CsK2CeBr8 (space group P2/m, monoclinic); r2SCAN+rVV10; real relative permittivity (n² − k²) at 633 nm 3.0; optical dielectric constant (imaginary part, 633 nm) 2.0
FeCo2Ni (space group I-4m2), +0.8% biaxial strain in the (001) plane; MEAM (force field); elastic strain energy 1.163 meV/atom; ⟨σ_∥⟩ (tension positive) 2.021 GPa
β-Ga2O3 (space group C2/m, monoclinic), O-site S paired with a native Ga interstitial (S_O–Ga_i); r2SCAN (remark: S_O–Ga_i(+7) may not be converged; S_O–Ga_i(+5) may not be converged); E(5+/7+) - E_VBM -0.52 eV
SnP2O7 (space group P212121, orthorhombic); G0W0@r2SCAN (with r2SCAN's spin-orbit coupling added); minimum vertical band gap from one-shot GW with spin-orbit coupling 7.42 eV; smallest vertical gap minus band gap by single-shot GW including spin-orbit effects 0.00 eV
SnO (space group P4/nmm), K migration by the interstitial mechanism, tetragonal, charge +1; HSE06; E_m in the (0 0 1) plane 0.39 eV
Rb3Bi3US8 (space group R-3m, rhombohedral); r2SCAN+rVV10; absolute local spin moment on U including SOC 1.78 Bohr magnetons
Ag2BeSnSe4 (space group I-4, tetragonal), temperature: 100, grain: 2; r2SCAN+rVV10; r2SCAN-BTE phonon thermal conductivity at 100 K, maximised over all directions 2.93 W/m-K; isotopically pure average lattice thermal conductivity at 100 K (r2SCAN, BTE) 2.75 W/m-K; Γ_4ph/Γ_total of heat-carrying phonons at 100 K (r2SCAN, BTE) 19.0 %; phonon mean free path at which the normalized cumulative κ_L reaches 0.5 (BTE with r2SCAN, T = 100 K) 56.6 nm; a-axis lattice thermal conductivity at 100 K (r2SCAN, phonon BTE) 2.93 W/m-K; lattice thermal cond. κ_latt ∥ b (T = 100 K, r2SCAN, Boltzmann eq.) 2.93 W/m-K
Y4Cu3In (space group Pmm2, orthorhombic); r2SCAN; ⟨q_Bader⟩(Y) 1.49 e; ⟨q_Bader⟩(Cu) -1.48 e; ⟨q_Bader⟩(In) -1.53 e
Hf3N4 (space group Pnma, orthorhombic); HSE06; calculated energy gap 1.93 eV [experiment: Hf3N4 (I-43d): band gap 2.05 eV (soft X-ray absorption and emission spectroscopy)]
LaTe5 (space group Cmcm, orthorhombic); r2SCAN+D4; magnetization M 0.00 Bohr magnetons per atom
Li2SrSbH (space group Cmcm, orthorhombic); r2SCAN shifted to the HSE06 gap; long-wavelength index of refraction 2.68; high-frequency dielectric constant 7.20; n at 589 nm 3.17; birefringence Δn at long wavelengths 0.114; birefringence at 589 nm 0.315; direct absorption onset at α = 1 μm⁻¹ 1.98 eV
Pt3Au2 (space group R-3m, rhombohedral), (0001) face, film 11.6 angstroms in thickness; PBEsol; E_vac − E_F 6.04 eV
CaCr2O4 (space group Pnma); r2SCAN+U; percent a-axis strain at 1% volumetric strain 0.38; per cent change in b-axis length for a unit-cell volume change of 1 per cent 0.32; % change in c per 1% change in cell volume 0.29
Pt6S7O (space group R32); r2SCAN; E_form -0.21 eV per atom
CoFeAlO4 (space group P4122), at 300 K; r2SCAN+U; frequency below which phonons contribute 50% of κ_L 75 cm⁻¹; frequency below which phonons contribute 90% of κ_L 130 cm⁻¹
Ba2AuAl2 (space group C2/c, monoclinic); r2SCAN; unscreened plasma energy of the conduction electrons 2.26 eV; lowest bare plasma energy over all polarisations 1.67 eV; lowest plasmon energy 9.31 eV; plasmonic figure of merit −ε′/ε″ at 633 nm 0.01; absorptance averaged over the solar spectrum in the opaque limit 49 %; luminous transmittance T_lum for a 10 nm thin film 30 %